Simulation summary

rhombohedral Pt3Sn2S2 (R-3m, #166) | SG4 | cell volume per atom 19.5 Å^3/atom
CdGa4P4S (R3m) | r2SCAN | largest linear electro-optic coefficient 2.26 pm/V | (n³r)_max 57.1 pm/V | max. EO figure of merit n³r/εr (εr parallel to the field) 5.09 pm/V
wurtzite GaAs, ε_biax = +3% in the (11-20) plane | r2SCAN | cell volume per atom 23.8 Å^3/atom [observed: unstrained GaAs (F-43m): volume 22.59 Å³/atom (diffraction)]
monoclinic LuHfF7 (P21, #4) | r2SCAN | SOC-corrected cohesive energy 6.02 eV atom⁻¹